Simulation summary

Pd₇YTe₂ (I4/mmm)
functional: DFT-r2SCAN
computed band gap: 0.00 eV

MgLaON (Pmc2₁)
functional: DFT-HSE06
computed band gap: 2.00 eV

HgPbSSe (P2/m)
functional: MS0
computed band gap: 0.00 eV

bytízite (Cu₃SbSe₃)
functional: PBE0
computed band gap: 2.16 eV
measured: optical gap = 0.95 eV (roughly, from a Tauc plot for an indirect gap, at room temperature, by optical absorption, on a powder)